Simulation summary

SnTiVN4 (Cmc21) / r2SCAN+SOC / volume per atom: 10.2 Å^3/atom
BaB2Se4 (I4/m) / DFT-r2SCAN / volume per atom: 24.1 Å^3/atom
LaPtTe (C2/m) / r2SCAN+rVV10 / volume per atom: 27.7 Å^3/atom
Gd2Zn17 (R-3m) / DFT-r2SCAN / volume per atom: 15.6 Å^3/atom; vs measured: volume 16.19 Å³/atom (diffraction)
zinc-blende CdTe / DFT-r2SCAN / volume per atom: 35.2 Å^3/atom; vs measured: volume 34.01 Å³/atom (diffraction)
MgGeN2 (R-3m) / DFT-PBEsol / volume per atom: 9.5 Å^3/atom
RuRh3 (P4/mmm) / DFT-r2SCAN / volume per atom: 13.7 Å^3/atom
GdPaO4 (R-3m) / DFT-r2SCAN / volume per atom: 13.3 Å^3/atom
RhSbS (P213) / DFT-r2SCAN / volume per atom: 18.6 Å^3/atom
Ga2AsSb (P3m1), at 4 GPa / r2SCAN+rVV10 / volume per atom: 24.1 Å^3/atom
Sc2AuN (Cmcm) / DFT-r2SCAN / volume per atom: 15.5 Å^3/atom
V4Mo2Ru3 (P-3m1) / DFT-r2SCAN / volume per atom: 13.8 Å^3/atom
MgAg2SnS4 (I-4) / DFT (LDA) / volume per atom: 22.4 Å^3/atom
Cs2Mg2PAs (P4mm) / DFT-r2SCAN / volume per atom: 30.1 Å^3/atom
Cs2AgSnBr5 (Cmc21) / r2SCAN+rVV10 / volume per atom: 36.3 Å^3/atom
Sn3Ge12Pb (P3m1), +1% uniaxial deformation along [11-20] / PET-OMat-S (machine-learned potential) / volume per atom: 27.6 Å^3/atom
Nb4ReMo (P2/m) / DFT-PBEsol / volume per atom: 16.5 Å^3/atom
Mn4AuGaN2 (P-6m2) / DFT-r2SCAN / volume per atom: 12.7 Å^3/atom
Ti2CoIr2AgAl2 (P-4m2) / DFT-r2SCAN / volume per atom: 14.4 Å^3/atom
CuInSn (F-43m) / DFT-HSE06 / volume per atom: 21.6 Å^3/atom
RbKAl2Cl8 (R-3) / r2SCAN+rVV10 / volume per atom: 28.7 Å^3/atom
Si2S3Se (Fmm2), under 12 GPa / r2SCAN+D3(BJ) / volume per atom: 15.4 Å^3/atom
V2C (I4/mcm) / PET-OMAD-S (machine-learned potential) / volume per atom: 9.6 Å^3/atom; vs measured: V2C (Pbcn): volume 10.99 Å³/atom (diffraction)
FePd6Sb (P4/mmm), +3% biaxial strain in the (001) plane / DFT-PBEsol / volume per atom: 15.3 Å^3/atom